formula  symmetry  case  method  remark  result  experimental value
In2Al5Sb4As3  R3m  at 1 GPa  HSE  -  calculated Eg^dir 1.122 eV  -
Ag3FrK2Sb2  R-3m  in the FrRb2Ag3Sb2 lattice  HSE  -  calculated Eg^dir 1.718 eV  -
KAt (potassium astatide)  Fm-3m  -  DSH  -  calculated Eg^dir 5.254 eV  -
WF4 (tungsten(IV) fluoride)  I4/mmm  -  HISS+SOC  doubtful  calculated Eg^dir 2.824 eV  -
BiSb5Te9  P3m1  -  BEEF-vdW  -  calculated Eg^dir 0.290 eV  -
C5FeSe5  C2/c  -  r²SCAN+rVV10  -  calculated Eg^dir 1.869 eV  -
Al2GaN3  Imm2  under 9 GPa  BEEF-vdW  -  calculated Eg^dir 3.523 eV  Al2GaN3 (alloy, P63mc): band gap 4.87 eV (film, optical transmittance and reflectance)
O6PbTeW  P3  -  DD-r²SCANH  -  calculated Eg^dir 4.701 eV  -
PS2Se2Tl  C2  in the InPS2Se2 lattice  HSE  -  calculated Eg^dir 1.725 eV  -
Ba4BrIP2  P2/m  -  mTASK  -  calculated Eg^dir 2.828 eV  -
Ba2CCl2N2  C2/m  -  optB86b-vdW+U+SOC  -  calculated Eg^dir 4.215 eV  -
ZrMoWO8  Cm  +0.75% uniaxial strain along [010]  HSE  -  calculated Eg^dir 4.221 eV  -
CaIn2O4 (calcium indium oxide)  Fd-3m  -  MGGAC  -  calculated Eg^dir 2.928 eV  CaIn2O4 (orthorhombic, Pnma): band gap 3.88 eV (powder, diffuse reflectance)
As2Ga3N  I-4m2  -  r²SCANh  -  calculated Eg^dir 0.379 eV  -
MoO12W3  I4mm  -  PBE0  -  calculated Eg^dir 2.176 eV  -
BrCdClH4O2  Cm  in the MgH4O2BrCl lattice  SOGGA11-X  -  calculated Eg^dir 6.211 eV  -
BeTe  F-43m  +2.4% uniaxial strain along [110]  LDA  -  calculated Eg^dir 3.418 eV  unstrained BeTe (F-43m): smallest direct gap 4.2 eV
CdHgMg4S6  P3m1  -  LDA  -  calculated Eg^dir 1.113 eV  -
brownmillerite Sr2In2O5  Ima2  -1.5% uniaxial strain along [010]  HSE  -  calculated Eg^dir 2.344 eV; strain energy Es 1.524 meV/atom; uniaxial stress (tension positive) -1.938 GPa  -
C12H24N2Te2  P-1  -  GW (G0W0@HSE06)  -  calculated Eg^dir 3.324 eV  -
pyrite-type N2Si  -  under biaxial strain of +1.2% in the (001) plane  HSE  -  calculated Eg^dir 7.289 eV; strain energy Es 5.391 meV/atom; average in-plane stress (σxx + σyy)/2 (tensile > 0) 10.15 GPa  -
Li2CdGeSe2Te2  Fmm2  -  LDA  -  calculated Eg^dir 0.444 eV  -
high-temperature hexagonal barium aluminum oxide  -  +2.4% equibiaxial strain in (0001), other strain components zero  GGA-PBEsol  -  calculated Eg^dir 3.893 eV  unstrained BaAl2O4 (P63): band gap 5.8 eV (approximate)
Sn2F3Br  Cmcm  -  DD-PBE0  -  calculated Eg^dir 4.356 eV  -